Computed values

## clinopyroxene CaMgGe2O6, Li-on-Mg substitution
DD-RSH-CAM results
transition level above valence band (+3/+2): 1.45 eV
transition level below conduction band (+3/+2): 5.71 eV
transition level above valence band (0/-1): 2.57 eV
transition level below conduction band (0/-1): 4.59 eV

## monoclinic RbLiMgO2 [C2/m]
r2SCAN results
density: 3.555 g/cm³
mean distance to the nearest neighbour: 2.162 Å
lattice constant a: 10.89 Å
lattice constant b: 3.391 Å
lattice constant c: 8.485 Å
β of the conventional cell: 117.6 °

## tetragonal SrNiRhP2 [I-4m2]
r2SCAN results
nearest neighbours (Ni–P): 2.30 Å
nearest neighbours (Rh–P): 2.30 Å
nearest neighbours (Sr–P): 3.25 Å

## monoclinic C11H12N2O [P21]
r2SCAN+rVV10 results
electrons per atom (filled shells, N 2p): 3.3
band centre from the valence band top (filled shells, N 2p): -4.87 eV

## C14 TaMn2
SCAN results
formation energy: -0.07 eV per atom
measured: formation enthalpy = -43.51 kJ/mol (C14 Laves, MgZn2-type, high-temperature direct synthesis calorimetry)

## rhombohedral BaNi4O8(0001) surface [R-3m], terminated by half a plane of Ba over 4 O, from the bulk band edges
HSE06 results
surface ionization energy: 3.00 eV

## CuMnS4 [P21/c]
r2SCAN results
elastic constant (C11): 123 GPa
elastic constant (C12): 52.1 GPa
elastic constant (C13): 51.7 GPa
elastic constant (C22): 121 GPa
elastic constant (C23): 53.0 GPa
elastic constant (C33): 117 GPa

## tetragonal Rh3Ni3Ru2Al8 [P4/mmm], P4/mmm ordering, 67% unlike pairs
HSE06 results
remark: doubtful: it includes the strain energy of another functional's geometry
energy relative to the P4/mmm order with 50% unlike pairs: 18.31 meV/atom

## Ca2PtCu [Amm2]
r2SCAN results
states at the Fermi level per eV per atom of its element (Ca 3d): 0.24
states at the Fermi level per eV per atom of its element (Pt 5d): 0.12
states at the Fermi level per eV per atom of its element (Cu 3d): 0.043

## trigonal CsTa3O6(SeO3)2 [P-3m1], H in an interstitial position
r2SCAN with HSE06 band edges results
remark: further charges may be stable
transition level above valence band (+1/-1): 3.99 eV
transition level below conduction band (+1/-1): 0.15 eV

## hexagonal ReP [P-6m2]
r2SCAN results
calculated band gap: 0.00 eV

## BaAu4Al8Ge [P4mm]
r2SCAN results
shear modulus: 47.3 GPa
Young's modulus: 121 GPa
Poisson ratio: 0.28
density: 7.36 g/cm³
hydrostatic bulk modulus: 90.4 GPa
universal anisotropy index: 0.34